DFT results

## tetragonal W2Ru5Ir in I4/mmm
r²SCAN results
energy above the hull (EAH): 50 meV per atom
cohesive energy per atom: 6.91 eV atom⁻¹
total DOS at the Fermi energy: 0.71 per eV per atom
unrenormalised electronic heat capacity coefficient: 13.36 mJ/(mol K²)
density: 15.65 g/cc
DFT+SOC formation energy: -0.091 eV atom⁻¹

## tetragonal La7Pt2Ag in P4/mbm
r²SCAN results
energy above the hull (EAH): 0.0 meV per atom
cohesive energy per atom: 4.79 eV atom⁻¹
total DOS at the Fermi energy: 1.05 per eV per atom
unrenormalised electronic heat capacity coefficient: 24.8 mJ/(mol K²)
density: 7.79 g/cc
DFT+SOC formation energy: -0.608 eV atom⁻¹

## orthorhombic Sr2V2OF10 in Cmce
r²SCAN+U results
energy above the hull (EAH): 8 meV per atom
total DOS at the Fermi energy: 0.42 per eV per atom
unrenormalised electronic heat capacity coefficient: 14.8 mJ/(mol K²)
density: 3.92 g/cc

## Zr2VAl in P4/mmm
r²SCAN results
energy above the hull (EAH): 51 meV per atom
cohesive energy per atom: 5.16 eV atom⁻¹
total DOS at the Fermi energy: 0.60 per eV per atom
unrenormalised electronic heat capacity coefficient: 5.60 mJ/(mol K²)
density: 5.62 g/cc

## orthorhombic Sc5InN6 in Pmmm
PET-OMAD-S (machine-learned potential) results
lowest optical phonon frequency at Γ (imaginary shown as negative): 116.1 cm⁻¹
isotropically averaged linear thermal expansion coefficient (TEC) at 300 K: 8.316 ppm/K
Grüneisen coefficient at a temperature of 300 K: 1.732
heat capacity at 300 K under constant pressure: 235.3 J/(mol K)
entropy at 298.15 K: 207.1 J/(mol K)

## orthorhombic Sm-123 (Ba2SmCu3O7) in Pmmm
r²SCAN results
energy above the hull (EAH): 3 meV per atom
total DOS at the Fermi energy: 0.21 per eV per atom
unrenormalised electronic heat capacity coefficient: 6.4 mJ/(mol K²)
density: 6.91 g/cc
total magnetic moment without the 4f contribution: 0.00 μB per formula unit

## monoclinic CHKN4O in P2_1/c
r²SCAN+rVV10 results
entropy of lattice vibrations at 50 K: 16.8 J/(mol K)
entropy of lattice vibrations at 100 K: 48.0 J/(mol K)
entropy of lattice vibrations at 200 K: 96.0 J/(mol K)
entropy of lattice vibrations at 298 K: 132.0 J/(mol K)
entropy of lattice vibrations at 600 K: 219.2 J/(mol K)
entropy of lattice vibrations at 1000 K: 300.8 J/(mol K)

## tetragonal MgNb2Ir2 in P4/mbm
PBEsol+DMFT results
Sommerfeld coefficient: 9.915 mJ/(mol K²)

## tetragonal IrCo2Ni2Al5 in P4mm, (110)-oriented surface, film 8.2 angstroms in thickness
PBEsol+DMFT results
Sommerfeld coefficient: 18.51 mJ/(mol K²)

## PdTe5 in P-3m1, double counting: fixed, bands: pbesol, kelvin: 600
PBEsol+DMFT at 600 K with a fixed double counting results
magnetic-ion share of the DMFT DOS at the gap edge where that share is smaller (0 if gapless or if a wide band sets the gap): 0.00 %
electronic heat capacity coefficient by DMFT: 5.04 mJ/(mol K²)

## orthorhombic Cs2CdTe2 in Ibam
r²SCAN+rVV10 results
entropy of lattice vibrations at 50 K: 72.5 J/(mol K)
entropy of lattice vibrations at 100 K: 143.0 J/(mol K)
entropy of lattice vibrations at 200 K: 224.5 J/(mol K)
entropy of lattice vibrations at 298 K: 273.0 J/(mol K)
entropy of lattice vibrations at 600 K: 360.0 J/(mol K)
entropy of lattice vibrations at 1000 K: 423.5 J/(mol K)

## Sr3In3Sn in C2/m
r²SCAN results
energy above the hull (EAH): 99 meV per atom
cohesive energy per atom: 2.84 eV atom⁻¹
total DOS at the Fermi energy: 0.42 per eV per atom
unrenormalised electronic heat capacity coefficient: 7.00 mJ/(mol K²)
density: 5.12 g/cc
DFT+SOC formation energy: -0.581 eV atom⁻¹

## orthorhombic Rh2Ru in Immm
PET-OMAD-S (machine-learned potential) results
lowest optical phonon frequency at Γ (imaginary shown as negative): 155.0 cm⁻¹
isotropically averaged linear thermal expansion coefficient (TEC) at 300 K: 7.909 ppm/K
Grüneisen coefficient at a temperature of 300 K: 2.393
heat capacity at 300 K under constant pressure: 71.28 J/(mol K)
entropy at 298.15 K: 88.62 J/(mol K)

## monoclinic PtSnTe4 in P2/m
r²SCAN+rVV10 results
energy above the hull (EAH): 21 meV per atom
cohesive energy per atom: 3.56 eV atom⁻¹
total DOS at the Fermi energy: 0.23 per eV per atom
unrenormalised electronic heat capacity coefficient: 3.30 mJ/(mol K²)
density: 8.06 g/cc
DFT+SOC formation energy: -0.277 eV atom⁻¹

## B19 NbPt, shear strain of +4.5% between the [001] and [100] directions
PBEsol+DMFT results
Sommerfeld coefficient: 4.250 mJ/(mol K²)

## cubic Pt3Al
r²SCAN results
energy above the hull (EAH): 17 meV per atom
cohesive energy per atom: 5.88 eV atom⁻¹
total DOS at the Fermi energy: 0.69 per eV per atom
unrenormalised electronic heat capacity coefficient: 6.52 mJ/(mol K²)
density: 17.28 g/cc
DFT+SOC formation energy: -0.695 eV atom⁻¹
lab value: Pt3Al (P4/mbm): formation enthalpy = -280 kJ/mol (quoted from the de Boer 1988 and Pretorius 1991 compilations); Pt3Al (phase not stated): density = 17.453 g/cm³ (X-ray)

## RuPt2Ni2Al5 in P4mm
PBEsol+DMFT results
Sommerfeld coefficient: 8.40 mJ/(mol K²)

## orthorhombic CuAg2ZnGa in Imm2
r²SCAN results
energy above the hull (EAH): 73 meV per atom
cohesive energy per atom: 2.79 eV atom⁻¹
total DOS at the Fermi energy: 0.26 per eV per atom
unrenormalised electronic heat capacity coefficient: 3.05 mJ/(mol K²)
density: 8.88 g/cc

## Y5Si2As2 in Cmce
r²SCAN results
energy above the hull (EAH): 34 meV per atom
cohesive energy per atom: 5.19 eV atom⁻¹
total DOS at the Fermi energy: 0.71 per eV per atom
unrenormalised electronic heat capacity coefficient: 14.94 mJ/(mol K²)
density: 5.09 g/cc

## tetragonal BaSrCo4P8 in P4/mmm, under biaxial strain of +3% in the (001) plane
PBEsol+DMFT results
Sommerfeld coefficient: 27.69 mJ/(mol K²)

## TiAuIn2 in P4/mmm, -3.6% uniaxial strain along [001], other dimensions held
PBEsol+DMFT results
Sommerfeld coefficient: 5.612 mJ/(mol K²)

## rhombohedral Zr2ZnAl3 in R-3m
r²SCAN results
energy above the hull (EAH): 0.0 meV per atom
cohesive energy per atom: 4.52 eV atom⁻¹
total DOS at the Fermi energy: 0.42 per eV per atom
unrenormalised electronic heat capacity coefficient: 6.00 mJ/(mol K²)
density: 5.27 g/cc

## trigonal In2AsSb in P3m1
PBEsol results
lowest optical phonon frequency at Γ (imaginary shown as negative): 33.12 cm⁻¹
isotropically averaged linear thermal expansion coefficient (TEC) at 300 K: 4.643 ppm/K
basal-plane linear expansion coefficient α_⊥ at 300 K: 4.732 ppm/K
linear thermal expansion coefficient parallel to the c axis at 300 K: 4.466 ppm/K
Grüneisen coefficient at a temperature of 300 K: 0.521
heat capacity at 300 K under constant pressure: 96.28 J/(mol K)

## orthorhombic Fe14CoZn in Cmmm
r²SCAN results
energy above the hull (EAH): 9 meV per atom
cohesive energy per atom: 4.50 eV atom⁻¹
total DOS at the Fermi energy: 0.54 per eV per atom
unrenormalised electronic heat capacity coefficient: 20.5 mJ/(mol K²)
density: 8.01 g/cc

## tetragonal LaSc2Zn in P4/mmm
r²SCAN results
energy above the hull (EAH): 68 meV per atom
cohesive energy per atom: 3.52 eV atom⁻¹
total DOS at the Fermi energy: 0.67 per eV per atom
unrenormalised electronic heat capacity coefficient: 6.28 mJ/(mol K²)
density: 5.01 g/cc

## rhombohedral Ba3La4O9 in R3
r²SCAN results
entropy of lattice vibrations at 50 K: 67 J/(mol K)
entropy of lattice vibrations at 100 K: 179 J/(mol K)
entropy of lattice vibrations at 200 K: 368 J/(mol K)
entropy of lattice vibrations at 298 K: 504 J/(mol K)
entropy of lattice vibrations at 600 K: 766 J/(mol K)
entropy of lattice vibrations at 1000 K: 966 J/(mol K)

## Ti3S in Cmcm, (110) surface, 9.4 Å film
PBEsol+DMFT results
Sommerfeld coefficient: 10.376 mJ/(mol K²)

## hexagonal VNiB in P-62m, double counting: fixed, bands: pbesol, kelvin: 600
PBEsol+DMFT at 600 K with a fixed double counting results
magnetic-ion share of the DMFT DOS at the gap edge where that share is smaller (0 if gapless or if a wide band sets the gap): 0.00 %
electronic heat capacity coefficient by DMFT: 3.6 mJ/(mol K²)

## monoclinic Cu2InSe3 in Cc
r²SCAN results
energy above the hull (EAH): 0.0 meV per atom
cohesive energy per atom: 3.41 eV atom⁻¹
total DOS at the Fermi energy: 0.47 per eV per atom
unrenormalised electronic heat capacity coefficient: 6.72 mJ/(mol K²)
density: 5.77 g/cc

## monoclinic La3AgGa3 in C2/m
r²SCAN results
energy above the hull (EAH): 23 meV per atom
cohesive energy per atom: 3.93 eV atom⁻¹
total DOS at the Fermi energy: 0.52 per eV per atom
unrenormalised electronic heat capacity coefficient: 8.68 mJ/(mol K²)
density: 6.62 g/cc

## cubic MgRh2In in Fm-3m
PBEsol+DMFT results
Sommerfeld coefficient: 3.628 mJ/(mol K²)

## hexagonal iron diboride (FeB2) in P6/mmm
PBEsol+DMFT results
Sommerfeld coefficient: 9.324 mJ/(mol K²)